{"formula": "La3Ni4Ge4 (Immm, 22 atoms per cell, X-ray diffraction)", "source": "experimental", "unit cell volume [Å³]": 425.8}
{"formula": "NbCl5 (P21/c, 24 atoms per cell, diffraction)", "source": "experimental", "unit cell volume [Å³]": 641.2}
{"formula": "KIO3 (P1, Z = 4, diffraction)", "source": "experimental", "unit cell volume [Å³]": 355.3}
{"formula": "SrMoO3 (perovskite, Pm-3m, Z = 1)", "source": "experimental", "unit cell volume [Å³]": 62.81}
{"formula": "Na3SbS4 (P-421c, Z = 2, diffraction)", "source": "experimental", "unit cell volume [Å³]": 374.3}
{"formula": "Re7B3 (P63mc, Z = 2, synchrotron powder XRD)", "source": "experimental", "unit cell volume [Å³]": 238.8}
{"formula": "SiC (6H, P63mc, Z = 6)", "source": "experimental", "unit cell volume [Å³]": 123.3}
{"formula": "NiI2 (C19, R-3m, hexagonal axes, 9 atoms per cell)", "source": "experimental", "unit cell volume [Å³]": 260.4}
{"formula": "NdP (Fm-3m, 8 atoms per cell, diffraction)", "source": "experimental", "unit cell volume [Å³]": 183.4}
{"formula": "Zn(BiO3)2 (P42/mnm, Z = 2, powder)", "source": "experimental", "unit cell volume [Å³]": 228.1}
{"formula": "Ni2Mo3O8 (P63mc, 26 atoms per cell, 300 K, powder diffraction)", "source": "experimental", "unit cell volume [Å³]": 283.6}
{"formula": "Fe3O4 (Fd-3m, Z = 8, diffraction)", "source": "experimental", "unit cell volume [Å³]": 592}
{"formula": "Mg (hcp, P63/mmc, 2 atoms per cell, powder, 300 K, energy-dispersive synchrotron XRD)", "source": "experimental", "unit cell volume [Å³]": 46.24}
{"formula": "Ru (P63/mmc, 2 atoms per cell, 293 K)", "source": "experimental", "unit cell volume [Å³]": 27.11}
{"formula": "CuAsS (Pnma, Z = 4, diffraction)", "source": "experimental", "unit cell volume [Å³]": 232.5}
{"formula": "EuIO (P4/nmm, Z = 2)", "source": "experimental", "unit cell volume [Å³]": 146.5}
{"formula": "Sc2(SO4)3 (R-3, hexagonal axes, Z = 6)", "source": "experimental", "unit cell volume [Å³]": 1465}
{"formula": "DyTlPd (P-62m, 9 atoms per cell, diffraction)", "source": "experimental", "unit cell volume [Å³]": 192.5}
{"formula": "FeSe (NiAs type, P63/mmc, Z = 2)", "source": "experimental", "unit cell volume [Å³]": 68.39}
{"formula": "Nd2O3 (A-type, P-3m1, Z = 1)", "source": "experimental", "unit cell volume [Å³]": 76.25}
{"formula": "PH7CNO3 (P21/c, Z = 4, 293 K, diffraction)", "source": "experimental", "unit cell volume [Å³]": 474.5}
{"formula": "BiF5 (tetragonal, I4/m, Z = 2)", "source": "experimental", "unit cell volume [Å³]": 182.3}
{"formula": "LiAlSiO4 (Pna21, Z = 4, diffraction)", "source": "experimental", "unit cell volume [Å³]": 323}
{"formula": "GdNiSn (Pnma, 12 atoms per cell, X-ray powder diffraction)", "source": "experimental", "unit cell volume [Å³]": 246.7}
{"formula": "H6C5SN2 (C2/c, 112 atoms per cell, 293 K, diffraction)", "source": "experimental", "unit cell volume [Å³]": 1190}
{"formula": "TiCo2O4 (H1_1 (spinel type), Fd-3m, Z = 8, diffraction)", "source": "experimental", "unit cell volume [Å³]": 601.2}
{"formula": "LiVCuO4 (Imma, 28 atoms per cell, diffraction)", "source": "experimental", "unit cell volume [Å³]": 288.1}
{"formula": "Co3Mo3N (Fd-3m, 112 atoms per cell, 295 K, time-of-flight powder neutron diffraction)", "source": "experimental", "unit cell volume [Å³]": 1340}
{"formula": "Fe4N (γ', Pm-3m, Z = 1, precipitates in nitrided R18 steel surface, X-ray diffraction)", "source": "experimental", "unit cell volume [Å³]": 53.82}
{"formula": "Ba5Co5ClO13 (P63/mmc, Z = 2, diffraction)", "source": "experimental", "unit cell volume [Å³]": 676.4}
{"formula": "YAl2 (Fd-3m, Z = 8, X-ray diffraction)", "source": "experimental", "unit cell volume [Å³]": 486.3}
{"formula": "Ga2Sm (AlB2 type, P6/mmm, 3 atoms per cell)", "source": "experimental", "unit cell volume [Å³]": 65.13}